Simulation summary

In experiments on ZrS2 (α, P-3m1), the formation enthalpy is -577.39 kJ/mol (298 K). r2SCAN meta-GGA predicts that ZrS2 [C2/m, monoclinic] has an E_f of -1.74 eV atom⁻¹.
r2SCAN meta-GGA predicts that the (001) face of La2N2Se [C2/c, monoclinic] (terminated by a half layer of Se over La) has an outward relaxation of surface Se atoms relative to the slab center of 0.00 Å.
r2SCAN meta-GGA gives Cu6FeTiSe8 [P-42m, tetragonal] a Cu 3d PDOS at E_F (states/eV/Cu atom) of 0.37, a Fe 3d PDOS at E_F (states/eV/Fe atom) of 0.26, a Ti 3d PDOS at E_F (states/eV/Ti atom) of 0.24 and a Se 4p PDOS at E_F (states/eV/Se atom) of 0.50.
DFT-LDA gives anhydrite (CaSO4) [Cmcm, orthorhombic] (-1.6% uniaxial strain along [100]) an E(ε) − E(0) of 1.453 meV/atom and an applied uniaxial stress (σ > 0 for tension) of -2.537 GPa.
DFT-LDA gives Al2AsSb [R3m, rhombohedral] a softest optical mode frequency at q = 0 (negative if unstable) of 57.67 cm-1.
HSE06 + spin-orbit coupling gives holes in Sr2YTaO6 [I4/m] a S (600 K, doping 1e+18 cm⁻³) of 873 μV K⁻¹, a S (600 K, doping 1e+19 cm⁻³) of 675 μV K⁻¹, a S (600 K, doping 1e+20 cm⁻³) of 477 μV K⁻¹ and a S (600 K, doping 1e+21 cm⁻³) of 278 μV K⁻¹.
r2SCAN meta-GGA gives SrIn2CdCl6 [R3, rhombohedral] a softest optical mode frequency at q = 0 (negative if unstable) of 28.41 cm-1.
r2SCAN meta-GGA predicts that BaSrAg2Te2F2 [P4mm] has a Kurtz–Perry effective second-harmonic generation coefficient d_KP of 3.00 pm/V, a maximum second-order NLO coefficient d for co-polarized fundamental and SH waves of 3.49 pm/V and a Miller's rule coefficient Δ of 0.029 pm/V.
When UIBr3 (phase not stated) is measured, the formation enthalpy is -177.1 kcal/mol (298 K). r2SCAN+rVV10 predicts that UIBr3 [C2/m, monoclinic] has an E_hull of 4 meV/atom, an energy of cohesion of 3.85 eV atom⁻¹, a crystal density of 5.47 g cm⁻³ and a ΔE_f with SOC of -1.462 eV atom⁻¹.
r2SCAN meta-GGA gives Li3NdEr2Se6 [C2/m] an E_f of -1.94 eV atom⁻¹.
r2SCAN+rVV10 predicts that Tl2BiAuCl6 [P1] has an effective electron mass at 12° to the ab-plane normal of 0.35 mₑ, a m_e* (6° from [100]) of 0.83 mₑ and an electron effective mass at 5° from the normal to the ac plane of 1.6 mₑ.
r2SCAN meta-GGA predicts that LaGdO3 [Pnma, orthorhombic] has an E_hull of 36 meV/atom, an energy of cohesion of 6.96 eV atom⁻¹ and a crystal density of 7.24 g cm⁻³.
Experimentally, Co2B (I4/mcm) has a volume of 8.85 Å³/atom (diffraction). optB86b-vdW predicts that Co2B [I4/mcm] has an average volume per atom of 8.6 Å³ per atom.
HSE06 hybrid DFT predicts that LaBi3Ni4O12 [P1, triclinic] has a computed band gap of 1.62 eV.
r2SCAN+rVV10 gives RbCuTe [P-6m2] an absolute value of the nuclear quadrupole coupling constant of copper of 51.7 MHz, a highest nuclear quadrupole resonance frequency of copper of 25.8 MHz, a V_zz(Te) of -13.4 ×10²¹ V/m² and an EFG asymmetry parameter η at the Te site of 0.00.
PBE0 predicts that a Zr_Ga-Li_Ga pair in beta-Ga2O3 has a (2+/+) double donor level above the valence band of 1.05 eV, a (+/0) donor level above the valence band of 1.18 eV and a (0/-) acceptor level above the valence band of 1.57 eV.
r2SCAN meta-GGA predicts that Rb2PbCr2O8 [R-3m, rhombohedral] has a CBM effective mass of 2.00 mₑ.
r2SCAN meta-GGA gives NdAlO3 [Imma, orthorhombic] (remark: 4f moments left out) a net spin moment of 0.00 μB/atom.
r2SCAN + spin-orbit coupling gives Co5Al3 [Cmmm, orthorhombic] a magnetocrystalline anisotropy K of 0.16 MJ/m³, a magnetic hardness parameter √(K/(μ₀M_s²)) of 0.59, a theoretical maximum energy product of 115 kJ/m³ and a spin magnetisation of 0.76 T.
r2SCAN+U gives the (011) face of Mg2Mn(PO4)2 [P21/c, monoclinic] (terminated by O over Mg, O, P and O) a filled surface-state level above E_v of 0.38 eV and an isotropic part of the surface stress tensor (positive for tension) of 0.4 N/m.
r2SCAN meta-GGA gives Be2TeSe [P-4m2, tetragonal] (remark: signs depend on the cell's orientation) a piezo constant e15 of -0.29 C/m2 and a piezo constant e31 of -0.28 C/m2.
r2SCAN with HSE06 band edges predicts that the point defect Ge_Cu in SrCu2GeS4 [P3221, trigonal] (in the growth that favours it most) has a defect formation energy at the valence band maximum (q = +3) of 0.56 eV, a defect formation energy at the valence band maximum (q = +1) of 0.32 eV, a defect formation energy at the valence band maximum (q = 0) of 2.05 eV, a defect formation energy at the valence band maximum (q = -2) of 5.26 eV and a defect formation energy at the valence band maximum (q = -3) of 7.90 eV.
r2SCAN meta-GGA predicts that La3Ga8 [Immm, orthorhombic] has a bulk resistivity times mean free path along the axis where the product is largest of 41.7 ×10⁻¹⁶ Ω m².
r2SCAN meta-GGA gives Ni4CuSb [C2/m] a Ni 3d orbital occupancy per atom of 9.0, an occupied Ni 3d band centre relative to E_F of -1.74 eV, a Cu 3d orbital occupancy per atom of 9.7, an occupied Cu 3d band centre relative to E_F of -3.32 eV, a Sb 5s orbital occupancy per atom of 1.6 and an occupied Sb 5s band centre relative to E_F of -11.07 eV.
r2SCAN meta-GGA gives Mn2Pd9Te [P4/mmm, tetragonal] an intraband plasma frequency of 3.66 eV, a r.m.s. Fermi speed of 3.30 ×10⁵ m/s, a resistivity–mean free path product (ρλ) of 14.8 ×10⁻¹⁶ Ω m², a min. plasma freq. of 3.37 eV, a largest principal plasma frequency of 3.80 eV and a ρλ product along the best axis of 13.7 ×10⁻¹⁶ Ω m².
r2SCAN meta-GGA predicts that the (011) face of Y3Ag2Zn9 [Immm, orthorhombic] (terminated by Zn over Zn and YAgZn) has an E_vac − E_F of 4.11 eV.
r2SCAN meta-GGA predicts that BiCuO2 [R-3m, rhombohedral] has a d_NN(Cu–O) of 1.80 Å and a d_NN(Bi–O) of 2.40 Å.
r2SCAN meta-GGA gives InGaO2 [R-3m] (at 600 K) a frequency at 50% cumulative lattice thermal conductivity for 100 nm grains of 111 cm-1 and a frequency at 90% cumulative lattice thermal conductivity for 100 nm grains of 296 cm-1.
In the lab, Cs (Im-3m) shows a work function of 1.93 eV (average value). r2SCAN meta-GGA predicts that the (100) face of fcc Cs (terminated by Cs over Cs) has an E_vac − E_F of 1.97 eV.
r2SCAN meta-GGA predicts that Sr2Ir3AgSn4 [P-4m2] has an ε_2 at 0.5 eV excluding the intraband (Drude) term of 84, an ε_2 at 0.75 eV excluding the intraband (Drude) term of 56, an ε_2 at 1 eV excluding the intraband (Drude) term of 36, an ε_2 at 1.25 eV excluding the intraband (Drude) term of 26, an ε_2 at 1.5 eV excluding the intraband (Drude) term of 18 and an ε_2 at 2 eV excluding the intraband (Drude) term of 11.
r2SCAN+U predicts that CuCoFeF6 [P42nm] has an E_hull of 27 meV/atom and a crystal density of 4.63 g cm⁻³.
r2SCAN+rVV10 gives La4ThAu2Bi [I4/mcm, tetragonal] a largest atomic magnetic moment of 0.25 μ_B, a μ_0M of 0.13 T, an unsigned degree of spin polarisation at E_F of 30 % and a FM stabilisation energy against the most favourable competing order of 7 meV per magnetic atom.